Calculated properties

When Ag4 Al3 Co1 (space group Pm) (lattice fixed to that of CoAg$_4$Cu$_3$) is calculated with HSE06, the net spin moment is 0.0 μB per atom.
When HoMnO3 (space group P63cm) is calculated with r2SCAN, the cell volume per atom is 12 Å3/atom. When it is measured, the volume is 12.43 Å³/atom (diffraction).
We ran HSE06 + spin-orbit coupling on holes in In2(C2O4)(SeO3)2·4H2O (space group P-1) and found that its S at carrier concentration 1e+18 cm⁻³ and T = 300 K is 640 μV K⁻¹, its S at carrier concentration 1e+19 cm⁻³ and T = 300 K is 442 μV K⁻¹, its S at carrier concentration 1e+20 cm⁻³ and T = 300 K is 246 μV K⁻¹ and its S at carrier concentration 1e+21 cm⁻³ and T = 300 K is 77 μV K⁻¹.
When Te4 Y3 (space group Pbam) is calculated with HSE06, the calculated electronic band gap is 0.0 eV.
We ran r2SCAN on Zr8O3N (space group C2/m) and found that its N_4d(E$_F$) of Zr in states/(eV·Zr atom) is 0.36, its N_2p(E$_F$) of O in states/(eV·O atom) is 0.035 and its N_2p(E$_F$) of N in states/(eV·N atom) is 0.039.
When Cs3 Np2 S6 U1 (space group C2/m) is calculated with r²SCAN+rVV10, the saturation magnetic polarisation J$_s$ is 0.35 T and the spin polarisation at the Fermi level is 100 %.
When beta-NaBH$_4$ (space group P4$_2$/nmc) is calculated with r2SCAN, the percentage change in lattice constant a for a volume change of 1% is 0.36 and the axial strain ε$_c$ (%) at a volume strain of 1% is 0.27.
When As3 Ti4 (space group I$\bar{4}$3d) is calculated with r2SCAN, the reflectance trough wavelength is 410 nm and the minimum reflectance of the dip is 38 %.
When B1 Ba1 La1 S4 (space group P2$_1$/m) is calculated with r2SCAN, the m$_h$* along b is 0.34 m₀, the effective hole mass along a direction tilted 6° from the normal to the b–c plane is 3.5 m₀ and the hole eff. mass (6° from c) is 6.1 m₀.
When Cr2 K2 Te6 U1 (space group C2/m) is calculated with r²SCAN+rVV10, the electron m* (∥ a) is 0.70 m₀, the b-axis electron effective mass is 0.92 m₀ and the m$_e$* (⊥ ab) is 12 m₀.
When C4H7AgN2O3 (space group C2221) is calculated with r²SCAN+rVV10, the distance to the convex hull is 153 meV/atom, the cohesive energy of the solid is 4.51 eV atom⁻¹ and the density ρ is 2.63 g cm⁻³.
When BaCa2NP (space group P4/mmm) is calculated with r2SCAN, the cell volume per atom is 25 Å3/atom.